DFT results

At the r²SCAN level, barite-type CsClO4 shows a V/N of 19.4 Å^3/atom. When CsClO4 (F-43m) is measured, the volume is 21.01 Å³/atom (diffraction).

According to r2SCAN+U, PbScPuO6 [P-31c] has a total magnetic moment per atom of 0.00 μ_B/atom.

According to r²SCAN, ScMgCu4Sn2 [P4/mmm] has an optical absorption per unit volume of a small spherical particle in water between 400 and 700 nm of 12 μm²/μm³ and an optical absorption per unit volume of a small spherical particle in water between 700 and 1350 nm of 3.6 μm²/μm³.

According to r²SCAN, BiInO3 [Pmc21] has a highest Γ-point phonon frequency of the simulation cell of 641.0 1/cm.

According to HSE, In2CF2 [P-3m1] has an E_f of -0.82 eV per atom.

At the HSE06 + SOC level, Y3Pd2Si3 [Cmcm] shows an intrinsic carrier density at 300 K of 3.5e+21 per cm³, an intrinsic carrier density at 600 K of 3.5e+21 per cm³ and an intrinsic carrier density at 900 K of 3.5e+21 per cm³.

At the r²SCAN level, LaMgPd4Sn2 [R-3m] shows a calculated band gap in the presence of spin-orbit coupling of 0.00 eV.

At the r²SCAN level, La3NiIn5 [P-62m] shows an avg. Bader charge (La) of 1.34 e, an avg. Bader charge (Ni) of -0.80 e and an avg. Bader charge (In) of -0.64 e.

At the r2SCAN+rVV10 level, Fe5AsN4 [I-4] shows a crystal density of 5.72 g/cm^3, an energy relative to competing phases of 103 meV atom⁻¹, a crystal binding energy relative to isolated atoms of 4.76 eV per atom and a DOS at the Fermi level of 0.49 per eV per atom.

According to r2SCAN+rVV10, AlAtBr6 [P21] has a formation energy relative to the convex hull of 0.0 meV atom⁻¹, a crystal density of 4.36 g/cm^3 and a formation energy E_f calculated with spin–orbit coupling (SOC) of -0.730 eV per atom.

According to HSE06 + SOC, In0.125Ga0.875As0.1875Sb0.8125/CdTe0.25S0.75 on a (110) InAs substrate has a VBO (first layer − the second layer) of 1.276 eV, a calculated energy gap of the first layer of 0.394 eV and a calculated energy gap of the second layer of 1.378 eV.

At the r²SCAN level, BaSnTeO6 [P-31c] (300 K) shows a frequency ω at which the normalized cumulative κL of 100 nm grains reaches 50% of 71 1/cm and a frequency ω at which the normalized cumulative κL of 100 nm grains reaches 90% of 244 1/cm.

According to B3LYP, neutral Cu at an interstitial site (Cu_i) in BaInVF6 [P3m1] (calculated in a cell of 27 atoms) (remark: doubtful) has a calculated largest eigenvalue gap in the neighborhood of the Fermi level of 1.945 eV.

At the r²SCAN level, NbAuAl [I4mm] shows a 4d-projected local density of states at the Fermi level per eV per niobium atom of 1.21, a 5d-projected local density of states at the Fermi level per eV per gold atom of 0.14 and a 3p-projected local density of states at the Fermi level per eV per aluminum atom of 0.23.

At the r2SCAN+rVV10, from the optical spectrum level, La2InBi4 [P-4m2] shows a Drude plasma frequency of 4.11 eV.

According to r2SCAN+rVV10, Na2ScIn3Te6 [P-3m1] has an E_f of -0.84 eV per atom.